Calculated properties

* InWRh2 (P4/mmm): r2SCAN meta-GGA real permittivity ε′ at 633 nm -3.5, dielectric loss factor ε″ at 633 nm wavelength 26
* Mg3Sb2(0001) (P-3m1) deposited on Sb2S3(100) (Pnma): r2SCAN+rVV10 work of separation 0.582 J m⁻², d_min (film–substrate) 2.46 angstrom, interfacial dipole energy -1.15 eV
* V8SeS3 (I4mm): HSE06+D3(BJ) electronic density of states near the Fermi level (within about 0.4 eV) 0.393 states/eV per atom, energy relative to the composition-weighted average of V2S and V2Se in their P4/nmm forms 4.789 meV/atom
* NaKCsAs (P-3m1): DFT (PBEsol) B0 13 GPa
* AgNi2CoF8 (Cmmm): r2SCAN+U average Ag Bader charge 1.22 e, average Ni Bader charge 1.52 e, average Co Bader charge 1.65 e, average F Bader charge -0.74 e
* Co2Na5S4Br (I4mm): PET-OMat-S (machine-learned potential) B0 32 GPa
* CdAg2GeSe2Te2 (C2), uniaxial strain ∥ [010]: +0.5%: BLYP energy difference ΔE with respect to the unstrained lattice 0.047 meV/atom, longitudinal stress in uniaxial tension (+) or compression (−) 0.105 GPa
* TiIn2O5 (Pnma): r2SCAN shifted to the HSE06 gap refractive index along the a axis at 589 nm 2.16, refractive index along the b axis at 589 nm 2.27, index of refraction along c at a wavelength of 589 nm 2.17
* AlGd3O6 (Cmc2_1): r2SCAN and HSE06 high-frequency dielectric constant 3.68, ε0 − ε∞ 10.6, RI 1.92, n_max − n_min 0.018, sub-bandgap reflectance 0.099, optical polarizability 15.4 Å³ per formula unit
* CuNCO (P2_1/m), -1.5% equibiaxial strain in (001): G0W0+BSE binding energy E_bind of the lowest momentum-direct exciton 1.159 eV, spectral position of the lowest-energy bright exciton 4.040 eV, n_BSE(589 nm) 1.971
* In2Ca2Sr2N (I4_1/amd): r2SCAN meta-GGA principal component of the electric field gradient at the strontium site -6.69 ×10²¹ V/m², (Vxx − Vyy)/Vzz at the Sr site 0.03, modulus of the strontium nuclear quadrupole coupling e²Qq/h 49.3 MHz, highest NQR transition frequency for Sr 8.22 MHz, principal component of the electric field gradient at the calcium site -8.51 ×10²¹ V/m², (Vxx − Vyy)/Vzz at the Ca site 0.04
* rock-salt BaS (Fm-3m): r2SCAN+rVV10 V/N 32.6 Å3/atom [measured: volume 32.58 Å³/atom (diffraction)]
* MgCdTe2 (Pmn21): HSE06 hybrid DFT high-frequency dielectric constant 5.85, RI 2.42, n_max − n_min 0.025, sub-bandgap reflectance 0.172, optical polarizability 20.1 Å³ per formula unit
* Ti4ZrPb5O15 (Cmm2): GW (G0W0 from r2SCAN) renormalisation factor Z at the valence-band maximum 0.77, computed E_gap with SO coupling 3.58 eV
* C15 Pd2Ca (Fd-3m): r2SCAN meta-GGA C11 144 GPa, C12 85.4 GPa, C44 48.8 GPa
* InRuNi2B (P4/mmm): r2SCAN meta-GGA resistivity–mean free path product along the worst axis 36.3 ×10⁻¹⁶ Ω m²
* Tl2GeCl2F4 (C2/m): r2SCAN+rVV10 effective mass of electrons 0.84 m₀
* IrMn3La2Si4 (P-4m2): r2SCAN meta-GGA La 5d projected DOS at the Fermi level (states/eV per La atom) 0.29, La 4f projected DOS at the Fermi level (states/eV per La atom) 0.074, Mn 3d projected DOS at the Fermi level (states/eV per Mn atom) 0.61, Ir 5d projected DOS at the Fermi level (states/eV per Ir atom) 0.45, Si 3p projected DOS at the Fermi level (states/eV per Si atom) 0.15
* HfBaGe2O7 (C2), temperature: 300 K: r2SCAN meta-GGA median group velocity of heat-carrying phonons along the direction of highest thermal conductivity 2.3 km s⁻¹, median lifetime of heat-carrying phonons along the direction of highest thermal conductivity 6.9 ps
* Ag2Rb4SbAs (Amm2): r2SCAN+rVV10 shifted to the HSE06 gap refractive index along the a axis at 589 nm 3.32, refractive index along the b axis at 589 nm 2.70, index of refraction along c at a wavelength of 589 nm 3.38
* V6Ge5 (Ibam): r2SCAN meta-GGA resistivity–mean free path product along the worst axis 51.8 ×10⁻¹⁶ Ω m², charge-current spin polarization Pj 40 %
* SnGa2Se3 (R3m): r2SCAN+rVV10 computed energy gap 1.09 eV
* ZrICl (P1), atomic ordering with P1 symmetry: HSE06+D3 relative energy vs. C2/m ordering 29.26 meV/atom
* UO2Br2·3H2O (P2_1/c): HSE06 hybrid DFT computed energy gap 3.36 eV
* Hf2S2TeSe, freestanding sheet: DFT (PBEsol) ΔHf -1.32 eV atom⁻¹
* GdTmCl6 (C2): r2SCAN+rVV10 (remark: 4f levels left out) computed energy gap 4.10 eV
* Fe3Si (Fm-3m): DFT (PBEsol) V/N 10.6 Å3/atom [measured: volume 11.34 Å³/atom (diffraction)]
* VTi3N4 (I4/mmm): r2SCAN meta-GGA ΔHf -1.78 eV atom⁻¹
* SrTa2O6 (Pnma), neutral Sr vacancy, Sr-rich: r2SCAN meta-GGA energy of formation with atoms fixed at their unrelaxed positions 11.84 eV, ΔM_net 2 Bohr magnetons
* NaTl-type InLi: DFT (PBE) isotropic modulus of rigidity 9.06 GPa, isotropic modulus of elasticity E 24.9 GPa, isotropic Poisson ratio ν 0.374, C11 34.6 GPa, C12 32.3 GPa, C13 32.3 GPa [measured: C11 55.89 GPa (single crystal, 293 K, ultrasonic), C12 41.69 GPa (single crystal, 293 K, ultrasonic)]
* Tm(10-10) (P6_3/mmc) deposited on ZnS(100) (F-43m): r2SCAN+rVV10 (remark: this method failed a lab check: work of separation) work of separation 2.85 J m⁻²
* Na2Ca3B5O18S2H2Cl (C2/c), vacancy on the hydrogen sublattice (V_H): r2SCAN with HSE06 band edges number of singly occupied orbitals in the +1 charge state 0.00, number of singly occupied orbitals in the 0 charge state 1, number of singly occupied orbitals in the -1 charge state 0.00